| Formula | Symmetry | Case | measured | Functional | Remark | Result |
|---|---|---|---|---|---|---|
| fluorite-type LaH2 | Fm-3m | - | volume = 15.09 Å³/atom (diffraction) | MS2 | - | V/N 14.9 A^3/atom |
| KBa$_{2}$Te$_{3}$ | C2/m, No. 12 | - | - | HSE06 hybrid DFT | - | calculated lowest direct bandgap 1.95 eV |
| InAl$_{2}$NAs$_{2}$ | I$\bar{4}$m2, No. 119 | - | - | DFT (PBEsol) | - | elastic modulus C$_{44}$ 38.60 GPa; Voigt-Reuss-Hill Poisson ratio ν$_{VRH}$ 0.319; hardness (Vickers, empirical estimate) 5.290 GPa; longitudinal wave velocity of the polycrystalline aggregate 5.215 km s⁻¹; polycrystalline transverse sound velocity 2.687 km s⁻¹; elastic Debye temperature θ$_{D}$ 335.9 K |
| OsS$_{2}$ | P4$_{2}$/mnm, No. 136 | - | - | TPSS | - | density of electronic states g(E) within roughly 0.2 eV on either side of the Fermi level 0.274 states/eV per atom |
| TiO | Fm$\bar{3}$m, No. 225 | - | - | r2SCAN meta-GGA | - | rms electron velocity at the Fermi level 4.77 10⁵ m/s |
| LiCu$_{3}$SiS$_{4}$ | Pnma, No. 62 | - | - | r2SCAN+rVV10 | - | formation energy from the elements -0.65 eV/atom |
| LiMgSCl | Pmn2$_{1}$, No. 31 | - | - | HSE06 hybrid DFT | - | calculated lowest direct bandgap 4.96 eV |
| LaPdIn | P$\bar{6}$2m, No. 189 | element: H | - | the filling of voids (a learned potential's choice of filling) | - | inserted H per f.u. 0.67 |
| NiAs-type VP | P6$_{3}$/mmc, No. 194 | - | volume = 13.62 Å³/atom (diffraction) | DFT (PBE) | - | V/N 13.4 A^3/atom |
| ZnThN2 | Cmcm | - | - | r2SCAN meta-GGA | - | crystal density 9.84 g/cm³; atomisation energy per atom 5.35 eV/atom |
| Sr$_{2}$Hg$_{2}$Te | R$\bar{3}$m, No. 166 | - | - | r2SCAN+rVV10 | - | formation energy from the elements -1.06 eV/atom |
| ZnTe containing 10^18 As atoms/cm³, grown at 600 °C and anion richness 0.2 (0 = anion-poor, 1 = anion-rich) | - | - | - | VASP (PBEsol) | - | log₁₀(p/cm⁻³) 17.87; log₁₀ of the solute saturation concentration in cm⁻³ 20.01; μ − μ$_{sat}$ -0.734 eV |
| Pt2PbSn | P-6m2 | - | - | DFT (PBEsol) | - | formation energy from the elements -0.38 eV/atom |
| Cs2Tl2V2O7 | P3m1 | - | - | r2SCAN meta-GGA | - | formation energy from the elements -2.15 eV/atom |
| GdOF | I4/m, No. 87 | - | - | r2SCAN meta-GGA | - | V/N 20.9 A^3/atom |
| CoMnPN$_{3}$ | Cc, No. 9 | - | - | HSE06 hybrid DFT | - | calculated E$_{g}$ 3.03 eV |
| CaY$_{2}$HfO$_{6}$ | R3, No. 146 | - | - | HSE06 hybrid DFT | - | formation energy from the elements -3.54 eV/atom |
| Ga-doped Ge (10^20 cm⁻³) grown at 800 °C | - | - | - | HSE (25% exact exchange in Si, 33% in Ge) | - | acceptor transition level relative to the VBM 0.00983 eV |
| K$_{3}$MnCrO$_{8}$ | R3m, No. 160 | - | - | r2SCAN+U | - | net magnetization 0.00 μ_B/atom |
| AuPS$_{4}$ | P$\bar{1}$, No. 2 | - | - | HSE06 hybrid DFT | - | calculated lowest direct bandgap 2.34 eV |
| CaNi$_{2}$Si$_{2}$(100) | I4/mmm, No. 139 | no spin | - | r2SCAN meta-GGA | - | work function φ 4.02 eV |
| KMoOF$_{2}$ | P4/mmm, No. 123 | - | - | r2SCAN meta-GGA | - | max. atomic moment 1.42 μB; μ_0M_s 0.00 T; FM stabilisation energy against the most favourable competing order -437 meV per magnetic atom |
| ZrTiNO | R3m, No. 160 | Nb at the Ti position ($\mathrm{Nb_{Ti}}$), 25% Nb | - | rSCAN | - | density of electronic states g(E) within roughly 0.4 eV on either side of the Fermi level 0.396 states/eV per atom |
| BN (4H polytype, thickness 10 µm, dopant density 5E+16 cm-3) | - | - | - | PBE electron-phonon scattering with PBE bands corrected to HSE06, in an energy-diffusion equation | - | e⁻ drift velocity at breakdown 0.916 10⁷ cm/s |
| Li2O | Fm-3m | - | optical gap = 6.6 eV (optical absorption) | r2SCAN meta-GGA | - | calculated E$_{g}$ 5.75 eV |
| Ba2NI | P63/mmc | - | - | r2SCAN+rVV10 | - | net magnetization 0.00 μ_B/atom |
| GdAgAl$_{3}$ | I4mm, No. 107 | - | - | r2SCAN meta-GGA | - | net magnetization 0.00 μ_B/atom |
| RhAgCu$_{2}$ | P4/mmm, No. 123 | - | - | DFT (PBE) | - | calculated E$_{g}$ 0.00 eV |
| PrSmThAl4 | Imm2 | - | - | r2SCAN meta-GGA | 4f moments left out | net magnetization 0.18 μ_B/atom |
| HfVNb$_{2}$N$_{4}$ | P$\bar{6}$m2, No. 187 | - | - | PET-MAD-S 1.6 (machine-learned potential) | - | V/N 10.4 A^3/atom |
| SrBeGe$_{2}$S$_{6}$ | I4/mcm, No. 140 | - | - | r2SCAN meta-GGA | - | calculated E$_{g}$ 2.44 eV |
| Ag$_{2}$GeS$_{3}$ | Cmc2$_{1}$, No. 36 | - | volume = 22.06 Å³/atom (diffraction) | r2SCAN meta-GGA | - | V/N 22.4 A^3/atom |